Ga3La4O12Sc (P-1, triclinic) by HSE06 hybrid DFT => theoretical minimum direct energy gap 6.182 eV, Hill-averaged shear modulus GH 87.24 GPa, polycrystalline Young's modulus (Hill) 224.3 GPa, ν_VRH 0.285, polycrystalline longitudinal elastic wave velocity vl 6.519 km/s, polycrystalline transverse sound velocity 3.573 km/s
Cd2Hg3S2Se3 (Cm), -3.6% biaxial strain in the (100) plane by B1WC => theoretical minimum direct energy gap 0.458 eV
ordered Mg0.4Zn0.6Se0.2S0.2Te0.6 (C222_1, orthorhombic) by HSE06 hybrid DFT => theoretical minimum direct energy gap 2.536 eV, directional harmonic mean hole mass ⟨1/mh*⟩⁻¹ 0.371 mₑ
Bi3Br2ISr6 (C2/m, monoclinic), +4.5% biaxial strain in the (001) plane by DD-RSH-CAM => theoretical minimum direct energy gap 1.696 eV
Cd2CuInS4 (I-42m, tetragonal) by HISS => theoretical minimum direct energy gap 2.109 eV, directional harmonic mean hole mass ⟨1/mh*⟩⁻¹ 0.588 mₑ, Hill-averaged shear modulus GH 23.54 GPa, polycrystalline Young's modulus (Hill) 63.20 GPa, second-order elastic constant C11 82.85 GPa, second-order elastic constant C12 56.74 GPa
OsGa3 (P42/mnm), at 9 GPa by HSE06 hybrid DFT => theoretical minimum direct energy gap 1.493 eV
orthorhombic LaO3Y (Pnma, orthorhombic) by WC => theoretical minimum direct energy gap 4.500 eV
PtSe (P4_2/m, tetragonal), (101) surface, 9.6 Å film by HSE06 hybrid DFT => theoretical minimum direct energy gap 1.063 eV
AuF6V (R-3, rhombohedral) by HSE06 hybrid DFT => theoretical minimum direct energy gap 2.018 eV
GeSiO4 (Cmmm) by PBEsol0 => theoretical minimum direct energy gap 5.951 eV
BiLi9Sb2 (Immm, orthorhombic), -0.75% biaxial strain in the (001) plane by evGW@r2SCAN => theoretical minimum direct energy gap 1.394 eV
Ba3O7Ti2 (Imm2, orthorhombic), -3% biaxial strain in the (010) plane, other dimensions held by HSE06 hybrid DFT => theoretical minimum direct energy gap 3.493 eV
ordered AlSb0.25As0.75 (P2_1, monoclinic) by r2SCAN+D3(BJ)-ATM => theoretical minimum direct energy gap 0.492 eV
KMg4Bi3 (R-3m) by HSEsol => theoretical minimum direct energy gap 0.437 eV
CdSnTe4Zn2 (I-4, tetragonal) by GW (G0W0@HSE06) => theoretical minimum direct energy gap 2.030 eV
1T-SnSe2 (P-3m1), +3% shear strain between [11-20] and [1-100] by rVV10 (remark: doubtful: the gap is so narrow that the bands may be crossed or inverted) => theoretical minimum direct energy gap 0.324 eV [measured: unstrained SnSe2 (P-3m1): smallest direct gap = 1.62 eV (optical measurement)]